r2SCAN run on tetragonal Sc2PdPt3Si4 [P-4m2] finished: electrons per atom (filled shells, Si 3p) = 3.0, band centre from the Fermi level (filled shells, Si 3p) = -4.43 eV
MACE-MPA-0 (machine-learned potential) run on RhPt [I41/amd], neutral Pt-on-Rh antisite, 32-atom cell, Pt-rich finished: defect formation energy = 0.00 eV
r2SCAN run on hexagonal Sr5Pa3O12 [P-62m] finished: volume = 16.2 Å³ per atom
r2SCAN run on triclinic TaAsO4 [P-1] finished: energy above hull = 24 meV/atom, cohesive energy = 6.01 eV/atom, density = 6.51 g/cm³, formation energy with spin-orbit coupling = -2.304 eV/atom
PBEsol run on Na3TaSe4 [I-42m], at 1.5 GPa finished: mean electronic relative permittivity = 4.040, long-wavelength refractive index (mean over directions) = 2.010, birefringence (extraordinary less ordinary index) = -0.018
r2SCAN run on largely disordered Zr3Ni on amorphous HfO2 (remark: a learned potential made the glass) finished: work function of the parted electrode = 3.374 eV, unrelaxed work of separation = 4.126 J/m²
r2SCAN run on trigonal BaIrPdO6 [P312], under biaxial strain of -1.6% in the (0001) plane finished: largest spin moment on one atom = 1.218 μB, energy relative to the unstrained cell = 4.859 meV/atom, mean in-plane stress, positive in tension = -3.251 GPa
r2SCAN run on orthorhombic RuRh5 [Cmmm] finished: mean Bader charge (Ru) = 0.24 e, mean Bader charge (Rh) = -0.05 e
r2SCAN run on orthorhombic Y3Cu2Al9 [Immm] finished: interband ε2 (3 eV) = 21, interband ε2 (5 eV) = 7.0
r2SCAN run on monoclinic Ga2Se3, under biaxial strain of -0.8% in the (001) plane finished: calculated band gap = 1.65 eV [expt.: unstrained Ga2Se3 (β, Cc): band gap 2.04 eV (77 K, indirect, electroabsorption)]
r2SCAN+U run on SrVO3 [P4/mbm] finished: net moment = 0.00 μB per atom
HSE06 run on Ba3AlF9 [Pnma], Ti on Al's site finished: transition level above valence band (+1/0) = 4.40 eV, transition level below conduction band (+1/0) = 4.55 eV, transition level above valence band (0/-1) = 6.83 eV, transition level below conduction band (0/-1) = 2.12 eV, transition level above valence band (-1/-2) = 8.27 eV, transition level below conduction band (-1/-2) = 0.68 eV
PBEsol run on tetragonal CaCuZnGe2 [I-4m2] (remark: without LO-TO splitting) finished: top optical phonon = 257 cm⁻¹
revTPSS run on monoclinic InAl2PAs2 [Cm] (remark: doubtful) finished: hole mass (harmonic mean over directions) = 0.248 m_e
HSE06 run on Rh2O3(II)-type In2O3, under biaxial strain of +1.5% in the (010) plane finished: calculated smallest direct gap = 2.442 eV, energy relative to the unstrained cell = 5.078 meV/atom, mean in-plane stress, positive in tension = 4.332 GPa [expt.: unstrained In2O3 (Ia-3): band gap 2.95 eV (ceramic, diffuse reflectance)]
r2SCAN run on trigonal Sc2MgAu3 [P-3m1] finished: colour CIELAB (L*) = 73, colour CIELAB (a*) = 10, colour CIELAB (b*) = 9, colour CIELAB (C*) = 14
LDA run on CaMgGa2 [P4/mmm] finished: density of states within about 0.4 eV of the Fermi level = 0.339 states/eV per atom
r2SCAN+U run on monoclinic LuMoO4 [C2/c], 300 K finished: frequency below which heat is carried (50%) = 62 cm-1, frequency below which heat is carried (90%) = 269 cm-1
rVV10 run on triclinic MnAs2F12 [P-1], atomically thin sheet, 1 monolayer finished: largest spin moment on one atom = 4.339 μB
vdW-DF2 run on tetragonal KNaSn2Bi2 [P4mm] finished: lowest optical phonon at the zone centre (negative if imaginary) = 25.08 cm⁻¹
r2SCAN run on Ba2ThIrO6 [Fm-3m] finished: mean spins with what they induce (Ir) = 0.99 μB
r2SCAN+rVV10 run on orthorhombic CdZr3O [Cmcm] finished: density of states within about 0.2 eV of the Fermi level = 0.560 states/eV per atom
r2SCAN+rVV10 run on monoclinic Gd(NO3)3 [P21/c] finished: shear modulus = 13.8 GPa, Young's modulus = 35.3 GPa, Poisson ratio = 0.28, density = 3.50 g/cm³, hydrostatic bulk modulus = 24.5 GPa, universal anisotropy index = 1.8
r2SCAN with spin–orbit coupling run on hexagonal BaZnSn [P63/mmc] (remark: The undoped crystal's own electrons and holes change the coefficient by 10 μV/K or more up to 10²⁰ per cm³ at 300 K, up to 10²⁰ at 600 K and up to 10²¹ at 900 K, and the second set's often at heavier doping and lower temperature too. Those values, of which some even have their sign reversed, hang on the overlap, and on giving electrons and holes the same relaxation time. r2SCAN can close a real gap) finished: undoped Seebeck coefficient (a, 300 K) = -2 μV/K, undoped Seebeck coefficient (a, 600 K) = -2 μV/K, undoped Seebeck coefficient (a, 900 K) = 0 μV/K, undoped Seebeck coefficient (c, 300 K) = -38 μV/K, undoped Seebeck coefficient (c, 600 K) = -66 μV/K, undoped Seebeck coefficient (c, 900 K) = -86 μV/K
r2SCAN run on orthorhombic ScZnGa [Imm2] finished: energy of formation = -0.57 eV per atom
r2SCAN run on tetragonal LiLaPdGe2 [I-4m2] finished: field gradient Vzz (Li) = -0.02 ×10²¹ V/m², field gradient Vzz (La) = 4.98 ×10²¹ V/m², field gradient's asymmetry (La) = 0.00, quadrupole coupling size (La) = 24.8 MHz, highest NQR line (La) = 5.31 MHz, field gradient Vzz (Pd) = -0.58 ×10²¹ V/m²
r2SCAN run on Ti3Zn2Ga [P4/mmm], +0.75% biaxial strain in the (001) plane finished: lowest optical phonon at the zone centre (negative if imaginary) = 107.9 cm⁻¹
r2SCAN run on orthorhombic Cr3Ir5 [Amm2] finished: plasma frequency = 4.55 eV, rms Fermi velocity = 4.22 ×10⁵ m/s, resistivity times mean free path = 10.9 ×10⁻¹⁶ Ω m², lowest plasma frequency = 4.12 eV, highest plasma frequency = 4.74 eV, resistivity times mean free path along best axis = 10.4 ×10⁻¹⁶ Ω m²
r2SCAN+rVV10 run on tin gallium indium oxide glass (Ga/(Sn+Ga+In) = 0.4, In/(Sn+Ga+In) = 0.11) (remark: a learned potential made the glass) finished: electronic dielectric constant = 4.06, static dielectric constant = 13.8
r2SCAN run on cubic Ti4Ru7Ge6 [Im-3m] finished: plasma frequency = 0.49 eV, rms Fermi velocity = 1.56 ×10⁵ m/s, resistivity times mean free path = 342 ×10⁻¹⁶ Ω m²
r2SCAN run on tetragonal PuAuAs2 [P4/nmm] finished: mean Bader charge (Pu) = 1.50 e, mean Bader charge (Au) = -0.30 e, mean Bader charge (As) = -0.60 e
HSE06 run on Al6TaV3O16 [P1] finished: calculated band gap = 3.23 eV